## CaHg2 (space group P6/mmm)
r2SCAN results
remark: without LO-TO splitting
highest Γ-point phonon frequency: 126 1/cm

## CdPb3S3Se (space group R3m)
SevenNet-0 (machine-learned potential) results
remark: without LO-TO splitting
highest Γ-point phonon frequency: 252 1/cm

## MnSiO3 (space group R-3), -0.8% biaxial strain in the (0001) plane
HISS results
remark: without LO-TO splitting
highest Γ-point phonon frequency: 839 1/cm

## copper(II) sulfide (space group Pmmn)
LDA results
remark: without LO-TO splitting
highest Γ-point phonon frequency: 319 1/cm
expt.: CuS (P63/mmc): highest zone-centre phonon = 475 cm⁻¹ (film, Raman spectroscopy)

## ordered ZnSe0.75Te0.25 (space group Cm)
PBEsol+D3 results
remark: without LO-TO splitting
highest Γ-point phonon frequency: 243 1/cm

## LiZnGe (space group F-43m)
r2SCAN results
remark: without LO-TO splitting
highest Γ-point phonon frequency: 448 1/cm

## Al2Te5 (space group Cmc2_1)
r2SCAN+rVV10 results
remark: without LO-TO splitting
highest Γ-point phonon frequency: 385 1/cm

## Cr3Si-type Ti3Pt
PBEsol results
remark: without LO-TO splitting
highest Γ-point phonon frequency: 312 1/cm

## Zr2TaB6 (space group P6/mmm)
SevenNet-0 (machine-learned potential) results
remark: without LO-TO splitting
highest Γ-point phonon frequency: 781 1/cm

## delta-Al3Ni2 (space group P-3m1), -3% axial strain in the [11-20] direction
MEAM (force field) results
remark: without LO-TO splitting
highest Γ-point phonon frequency: 452 1/cm

## WPd3 (space group I4/mmm), uniaxial strain ∥ [110]: +2%, transverse dimensions constant
PET-OMAD-S (machine-learned potential) results
remark: without LO-TO splitting
highest Γ-point phonon frequency: 215 1/cm

## AgNi2SbTe4 (space group I-42m)
SevenNet-l3i5 (machine-learned potential) results
remark: without LO-TO splitting
highest Γ-point phonon frequency: 210 1/cm

## LaCuPdIn (space group R3m)
PBEsol results
remark: without LO-TO splitting
highest Γ-point phonon frequency: 176 1/cm

## LiSeSbS (space group Pm), constrained to the LiSeAsS lattice
HSE06 results
remark: without LO-TO splitting
highest Γ-point phonon frequency: 360 1/cm

## CuMg2(AsO4)2 (space group P-1)
r2SCAN results
remark: without LO-TO splitting
highest Γ-point phonon frequency: 895 1/cm

## AsS5F (space group P1)
r2SCAN+rVV10 results
remark: without LO-TO splitting
highest Γ-point phonon frequency: 554 1/cm